r²SCAN+D3(BJ) run on C6H10N2O4 (Ibam), at 4.5 GPa (remark: without LO-TO splitting) finished: highest Γ-point phonon frequency = 3259 cm-1
r²SCAN+rVV10 run on Pb2Se5 (P1) (remark: without LO-TO splitting) finished: highest Γ-point phonon frequency = 250 cm-1
DFT (r2SCAN) run on BaCd2AgZn (I4mm) (remark: without LO-TO splitting) finished: highest Γ-point phonon frequency = 134 cm-1
BLYP+D3 run on chlorine (Cmce, No. 64), at 4 GPa (remark: without LO-TO splitting) finished: highest Γ-point phonon frequency = 430 cm-1 [measured: Cl (Cmce) at ambient pressure: highest zone-centre phonon 539 cm⁻¹ (Raman spectroscopy)]
DFT (r2SCAN) run on B1 lead(II) sulfide, +1% uniaxial strain along [110] (remark: without LO-TO splitting) finished: highest Γ-point phonon frequency = 44 cm-1 [measured: unstrained PbS (Fm-3m): highest zone-centre phonon 65 cm⁻¹ (at 300 K)]
DFT (r2SCAN) run on silica (C2221, No. 20), +2.4% shear strain between [100] and [010] (remark: without LO-TO splitting) finished: highest Γ-point phonon frequency = 1257 cm-1 [measured: unstrained SiO2 (rutile (stishovite), P42/mnm): highest zone-centre phonon 967 cm⁻¹ (Raman scattering)]
DFT (PBEsol) run on Al4WTi3 (C2, No. 5) (remark: without LO-TO splitting) finished: highest Γ-point phonon frequency = 404 cm-1
DFT (r2SCAN) run on ordered Ba0.5Ca0.5TiN2 (P4mm, No. 99) (remark: without LO-TO splitting) finished: highest Γ-point phonon frequency = 816 cm-1
PET-OMAD-S (machine-learned potential) run on AlGa4As3N2 (C2, No. 5), at 16 GPa (remark: without LO-TO splitting) finished: highest Γ-point phonon frequency = 720 cm-1
DFT (PBEsol) run on A15 AuV3, -1.2% biaxial strain in the (001) plane (remark: without LO-TO splitting) finished: highest Γ-point phonon frequency = 254 cm-1
DFT (PBEsol) run on Mg2Ag3In (P-3m1) (remark: without LO-TO splitting) finished: highest Γ-point phonon frequency = 234 cm-1
DFT (r2SCAN) run on AlYBa2O5 (Imma, No. 74), on the lattice of Ba2InAlO5 (remark: without LO-TO splitting) finished: highest Γ-point phonon frequency = 824 cm-1
PET-OMat-S (machine-learned potential) run on SnTi2 (P63/mmc, No. 194), -3% biaxial strain in the (0001) plane (remark: without LO-TO splitting) finished: highest Γ-point phonon frequency = 285 cm-1
PET-OMat-S (machine-learned potential) run on BiPb6Ca3Sb2 (C2/m, No. 12), on the lattice of Ca3In6BiSb2 (remark: without LO-TO splitting) finished: highest Γ-point phonon frequency = 169 cm-1
DFT (PBEsol) run on ZrPdCuSn (F-43m) (remark: without LO-TO splitting) finished: highest Γ-point phonon frequency = 168 cm-1
DFT (r2SCAN) run on Zr3Pd4Bi4 (I-42m) (remark: without LO-TO splitting) finished: highest Γ-point phonon frequency = 194 cm-1
PET-OMAD-S (machine-learned potential) run on SnCuMgLi (F-43m, No. 216) (remark: without LO-TO splitting) finished: highest Γ-point phonon frequency = 342 cm-1
GFN1-xTB (tight binding) run on HfTi4C4 (I4/m, No. 87) (remark: without LO-TO splitting) finished: highest Γ-point phonon frequency = 543 cm-1
DFT (r2SCAN) run on Sn2Pb3S3Se2 (R-3m) (remark: without LO-TO splitting) finished: highest Γ-point phonon frequency = 225 cm-1
DFT (PBEsol) run on Ga5AgTa2 (P4/mmm, No. 123) (remark: without LO-TO splitting) finished: highest Γ-point phonon frequency = 208 cm-1
DFT (r2SCAN) run on InGeNbO6 (P42nm, No. 102) (remark: without LO-TO splitting) finished: highest Γ-point phonon frequency = 828 cm-1
PET-MAD-S 1.6 (machine-learned potential) run on RuTi3 (Immm, No. 71), +2% biaxial strain in the (001) plane (remark: without LO-TO splitting) finished: highest Γ-point phonon frequency = 276 cm-1
RPBE run on V2GeC MAX phase (remark: without LO-TO splitting) finished: highest Γ-point phonon frequency = 660 cm-1
EAM (force field) run on Ni3Fe7 (C2/m, No. 12) (remark: without LO-TO splitting) finished: highest Γ-point phonon frequency = 428 cm-1
DFT (r2SCAN) run on RhMnTiSi (F-43m, No. 216) (remark: without LO-TO splitting) finished: highest Γ-point phonon frequency = 312 cm-1
DFT (r2SCAN) run on NaHF (C2/m, No. 12) (remark: without LO-TO splitting) finished: highest Γ-point phonon frequency = 4322 cm-1
DFT (r2SCAN) run on AuAgBa4O6 (Cmcm, No. 63) (remark: without LO-TO splitting) finished: highest Γ-point phonon frequency = 584 cm-1
DFT (r2SCAN) run on Fr2AgAsCl6 (Fm-3m), +2.4% biaxial strain in the (001) plane (remark: without LO-TO splitting) finished: highest Γ-point phonon frequency = 254 cm-1
DFT (r2SCAN) run on Ba6Sc2Al4O15 (P2/c) (remark: without LO-TO splitting) finished: highest Γ-point phonon frequency = 894 cm-1
r²SCAN+rVV10 run on MnRbP (P4/nmm, No. 129) (remark: without LO-TO splitting) finished: highest Γ-point phonon frequency = 291 cm-1
DFT (r2SCAN) run on ordered NaLi2P0.5Sb0.5 (Pmm2, No. 25) (remark: without LO-TO splitting) finished: highest Γ-point phonon frequency = 460 cm-1
DFT-LDA run on Al2InP2N (I-4m2, No. 119) (remark: without LO-TO splitting) finished: highest Γ-point phonon frequency = 490 cm-1